DFT (r2SCAN) predicts that Nd2Zr3N3 (C2/m) has an E_form of -1.4 eV atom⁻¹.
r2SCAN+rVV10 predicts that Na2HgPtI6 (P1) has an E_form of -0.7 eV atom⁻¹.
PBEsol+D3(BJ)-ATM predicts that Sr2Cu2AlGaN2 (P21/m) (2 + 2 superlattice) has an E_form of -0.5 eV atom⁻¹.
DFT (r2SCAN) predicts that Co1 Cr2 Ni1 (Pmmm, #47) has an E_form of 0.1 eV atom⁻¹.
optB86b-vdW predicts that Cd1 Na4 Sn2 Zn1 (C2/m, #12) (remark: doubtful: it includes the strain energy of another functional's geometry) has an E_form of -0.2 eV atom⁻¹.
r2SCAN+rVV10 gives Cs1 Li1 Pb1 Se2 (C2/m, #12) an E_form of -1.1 eV atom⁻¹.
HSE06+D3 predicts that KMo2O4F5 (C2) has an E_form of -2.3 eV atom⁻¹.
MACE-MPA-0 (machine-learned potential) predicts that Ca1 Cu2 S4 Si1 (I-42m, #121) has an E_form of -0.9 eV atom⁻¹.
DFT (r2SCAN) gives F7 I1 Pb4 (Cmcm, #63) an E_form of -2.3 eV atom⁻¹.
DFT (r2SCAN) predicts that Eu1 Ge2 O7 Y1 (C2, #5) has an E_form of -2.7 eV atom⁻¹.
r2SCAN+rVV10 predicts that FeB-type TiSi has an E_form of -0.8 eV atom⁻¹. Experiment gives TiSi (Pnma) a formation enthalpy of -145 kJ/mol (direct reaction calorimetry).
DFT (r2SCAN) predicts that Mg3Zn4Se7 (R3m) has an E_form of -1.1 eV atom⁻¹.